Calculated properties

RhCuTe4 in P2/m (-1.6% uniaxial strain along [100]) was studied in SevenNet-l3i5 (machine-learned potential), where its lowest optical phonon at the zone centre (negative if imaginary) equals 36.74 cm⁻¹.
BaAl(BO$_3$)F$_2$ in #190 was studied in DFT (r2SCAN), where its highest polar longitudinal frequency equals 1384 cm-1.
Within DFT (PBEsol), intermetallic Ni$_7$Sn in #187 is found to have a formation energy of -0.05 eV/atom.
A Ge$_{\mathrm{P}}$ center in calcium phosphide CaP in #189 (Wyckoff position 4h (1/3, 2/3, 0.2)) was studied in DD-RSH-CAM, where its transition level above valence band (+1/0) equals 0.26 eV, its transition level below conduction band (+1/0) equals 0.91 eV, its transition level above valence band (0/-1) equals 0.67 eV and its transition level below conduction band (0/-1) equals 0.50 eV.
a hcp thallium(10$\bar{1}$0)/tetragonal Si$_3$Ge(210) [diamond structure (310)] junction was studied in r2SCAN+rVV10 (remark: this method failed a lab check: work of separation), where its work of separation equals 1.36 J/m².
ordered Mg$_{0.5}$Zn$_{0.5}$Se in #160 (temperature: 300) was studied in r2SCAN+rVV10, where its lattice thermal conductivity along c at 300 K by the Boltzmann equation in r2SCAN equals 10.22 W/(m K).
Within HSE06 + SOC, CB electrons in silver magnesium indium fluoride AgMgInF$_6$ in #102 is found to have a Seebeck coefficient at 600 K (doping 1e+18 per cm³) of -500 μV/K, a Seebeck coefficient at 600 K (doping 1e+19 per cm³) of -304 μV/K and a Seebeck coefficient at 600 K (doping 1e+20 per cm³) of -129 μV/K.
Within DFT (r2SCAN), ScVN2 in P63/mmc is found to have a mean Bader charge (Sc) of 1.80 e, a mean Bader charge (V) of 1.61 e and a mean Bader charge (N) of -1.71 e.
Within DFT (r2SCAN), intermetallic Mg$_6$Pt$_2$Au in #71 is found to have a reflectance (450 nm) of 76 %, a reflectance (550 nm) of 72 %, a reflectance (633 nm) of 74 % and a reflectance (650 nm) of 74 %.
Within r2SCAN+U, SrFeCmRuO$_6$ in #7 is found to have a largest spin moment within a sphere of 6.38 μB and a best other order less best altermagnet of -25 meV per magnetic atom.
Within DFT (r2SCAN), intermetallic Zn$_2$Ga$_6$Sn in #12 is found to have a states at the Fermi level of 0.34 per eV per atom.
Within DFT (r2SCAN), EuBO$_3$ in #2 is found to have a computed least direct gap of 0.33 eV.
Pb$_2$TeO$_5$ in #15 was studied in DFT (r2SCAN), where its mean phonon frequency (Pb) equals 79 cm-1, its mean phonon frequency (Te) equals 241 cm-1 and its mean phonon frequency (O) equals 399 cm-1.
P4/mmm NbRu(101) on P-3m1 BaMg2Sb2(10-11) was studied in r2SCAN+rVV10 with HSE06 band edges (remark: this method failed a lab check: a barrier's change between two metals on one substrate), where its electron barrier equals 0.19 eV and its hole barrier equals 0.98 eV.
Valence-band holes in AgVTeO$_6$ in #163 was studied in HSE06 + SOC, where its Seebeck coefficient at 300 K (doping 1e+18 per cm³) equals 635 μV/K, its Seebeck coefficient at 300 K (doping 1e+19 per cm³) equals 437 μV/K, its Seebeck coefficient at 300 K (doping 1e+20 per cm³) equals 245 μV/K and its Seebeck coefficient at 300 K (doping 1e+21 per cm³) equals 91 μV/K.
Within DFT (r2SCAN), the barium platinum oxide Ba$_4$Pt$_3$O$_9$ in #1 is found to have an electron mass (at 24° from the normal to the bc plane) of 1.4 m_e, an electron mass (at 16° from the normal to the ac plane) of 4.6 m_e and an electron mass (at 19° from [111]) of 6.1 m_e.
Within r2SCAN+U, the MnSiF$_6$ (01$\bar{1}$2) surface in #148 (top layer F, then 2 F, from the bulk band edges) is found to have a surface electron affinity of 2.69 eV.
LuCuB$_5$O$_{10}$ in #72 was studied in r2SCAN+U, where its energy above hull equals 20 meV/atom and its density equals 4.56 g/cm³.
Within hybrid DFT (HSE06), the iron aluminum gallium germanide Fe$_4$Al$_3$GaGe$_4$ in #107 is found to have a formation energy of 0.16 eV/atom.
A H$_{\mathrm{i}}$ center in tin oxide Sn$_3$O$_4$ in #135 was studied in r2SCAN with HSE06 band edges, where its transition level above valence band (+1/-1) equals 1.65 eV and its transition level below conduction band (+1/-1) equals 0.70 eV.
In the lab, MoPt3Si4 (Pnma) shows a volume of 14.63 Å³/atom (293 K, diffraction). MoPt3Si4 in Pnma was studied in DFT (r2SCAN), where its volume equals 14.8 Å³/atom.
V(110) on ZrO2(−111) (baddeleyite structure) was studied in r2SCAN+rVV10 (remark: this method failed a lab check: a work of adhesion's change between two substrates), where its work of separation equals 2.62 J/m², its work of adhesion (at most twice the metal's surface energy) equals 2.62 J/m² and its contact angle equals 95.9 degrees.
Rb2ZrCl2F4 in C2/m was studied in DFT (r2SCAN), where its energy above hull equals 40 meV/atom, its cohesive energy equals 4.68 eV/atom and its density equals 3.35 g/cm³.
intermetallic CrMnIr$_2$ in #123 was studied in DFT (r2SCAN), where its absorption of a small sphere in water (400 to 700 nm) equals 6.8 μm²/μm³ and its absorption of a small sphere in water (700 to 1350 nm) equals 3.7 μm²/μm³.
CaAgTeI in R-3m was studied in PET-OMat-S+D3(BJ) (machine-learned potential), where its formation energy equals -1.15 eV/atom.
ErPdSb in F-43m (at 300 K) was studied in DFT (r2SCAN), where its cubic forces at classical thermal displacements percent of harmonic equals 16, its four phonon percent of heat carrying phonons scattering equals 7 and its tunnelling percent of conductivity equals 1.
Na2RuSbO6 in R-3 was studied in DFT (r2SCAN), where its magnetic moment equals 0.00 μB/atom.
Within DFT (r2SCAN), a dilute Si impurity in intermetallic Y$_3$Rh in #62 (remark: it replaces Rh) is found to have a heat of solution at saturation of 0.36 eV and a change of volume of 5.5 Å³ per solute atom.
the lithium magnesium iridium oxide Li$_2$MgIrO$_4$ in #10 was studied in DFT (r2SCAN), where its Curie temperature equals 81 K, its mean field temperature equals 163 K, its Curie Weiss temperature equals 163 K and its magnon bandwidth equals 198 meV.
Within DFT (r2SCAN), CaCo2B6 in Immm is found to have a field gradient Vzz (Ca) of -0.45 ×10²¹ V/m², a field gradient's asymmetry (Ca) of 0.88, a quadrupole coupling size (Ca) of 0.443 MHz, a highest NQR line (Ca) of 0.087 MHz, a field gradient Vzz (Co) of -2.60 ×10²¹ V/m² and a field gradient's asymmetry (Co) of 0.61.
Within DFT (r2SCAN), ilmenite-type ZnGeO3 in R-3 (+2.4% biaxial strain in the (0001) plane, other dimensions held) is found to have a lowest optical phonon at the zone centre (negative if imaginary) of 115.8 cm⁻¹, a mean electronic relative permittivity of 4.157, a long-wavelength refractive index (mean over directions) of 2.039 and a birefringence (extraordinary less ordinary index) of -0.067.
Mg3Pd4Bi in R-3m was studied in DFT (r2SCAN), where its states at the Fermi level equals 0.28 per eV per atom.